DFT results

| Compound | Symmetry | System | Functional | Remark | Result | experiment |
|---|---|---|---|---|---|---|
| orthorhombic Mn5Co6Ge | #71 | - | r2SCAN + spin-orbit coupling | - | magnetization due to electron spin 1.78 T | - |
| Ca3(BO3)2 | R-3c | B vacancy | r2SCAN with HSE06 band edges | - | transition level ε(-1/-2) measured from the VBM 3.06 eV; transition level ε(-1/-2) measured down from the CBM 3.69 eV; transition level ε(-2/-3) measured from the VBM 3.14 eV; transition level ε(-2/-3) measured down from the CBM 3.61 eV | - |
| CuS2O7 | P-1 | at 300 K | r²SCAN | - | median mean free path Λ of thermal energy carriers 12 nm; thermal-conductivity-weighted median phonon group velocity 2.6 km/s; median τ of heat-carrying phonons 4.5 ps | - |
| tetragonal Hf3Ni4Bi4 | #121 | interstitial H, in the growth limit that most favours this defect | r2SCAN with HSE06 band edges | - | formation energy for E_F in the middle of the band gap 1.12 eV | - |
| Ba2ThCd2Sb4 | C2/m | - | HSE06 | - | calculated minimum direct energy gap 0.44 eV; calculated band gap with SOC 0.22 eV; calculated smallest direct gap including spin–orbit coupling (SOC) 0.25 eV | - |
| monoclinic Co3PtNi2 | #10 | ε_[010] = +2.25%, uniaxial | PBEsol | - | total magnetic moment per atom 1.14 Bohr magnetons per atom | - |
| rhombohedral Tl4Ce3ScS8 | #166 | - | r2SCAN+rVV10 | - | average electron effective mass 1.80 m_e | - |
| orthorhombic Ba4Mg3Zn | #25 | - | r²SCAN | - | number of electrons in occupied 5p states per Ba atom 6.0; normalized first moment of the occupied Ba 5p projected density of states about E_F -14.51 eV; number of electrons in occupied 3d states per Zn atom 10; normalized first moment of the occupied Zn 3d projected density of states about E_F -7.21 eV | - |
| tetragonal FePd4PtP | #123 | - | r²SCAN | - | d ln μ/d ln V of the magnetic moment μ 0.16; K 194 GPa | - |
| tetragonal magnesium orthosilicate | #122 | - | SevenNet-l3i5 (machine-learned potential) | - | atomic volume 11.6 Å³ per atom | Mg2SiO4 (Pnma): volume = 10.37 Å³/atom (298 K, diffraction) |
| tetragonal germanium monosulfide | #83 | - | r2SCAN+rVV10 | - | energy offset between the first and second valence bands 0.00 eV | - |
| monoclinic Sr2Pd2Zn3 | #12 | - | r²SCAN | - | stiffness matrix element C46 2.1 GPa | - |
| tetragonal LaRh2GaSi | #129 | - | r²SCAN | - | La 5d PDOS at E_F (states/eV/La atom) 0.88; La 4f PDOS at E_F (states/eV/La atom) 0.11; Rh 4d PDOS at E_F (states/eV/Rh atom) 0.50; Ga 4s PDOS at E_F (states/eV/Ga atom) 0.075; Ga 4p PDOS at E_F (states/eV/Ga atom) 0.70; Si 3p PDOS at E_F (states/eV/Si atom) 0.36 | - |
| rhombohedral Ag2InSnSb2 | #160 | ε_[0001] = -2.25%, uniaxial | HSEsol | - | mean density of states in a window of roughly ±0.2 eV centred on E_F 0.276 states/eV per atom; strain energy per atom 1.358 meV/atom; tension-positive uniaxial stress -0.760 GPa | - |
| Rb(HF)(H2PO4) | Pna21 | - | r²SCAN | signs depend on the cell's orientation | second-order nonlinear coefficient d31 0.07 pm/V; second-order nonlinear coefficient d33 -0.05 pm/V; second-order nonlinear coefficient d32 -0.03 pm/V | - |
| tetragonal LiSr2Nb3O10 | #119 | - | HSE06 | - | atomic volume 13.4 Å³ per atom | - |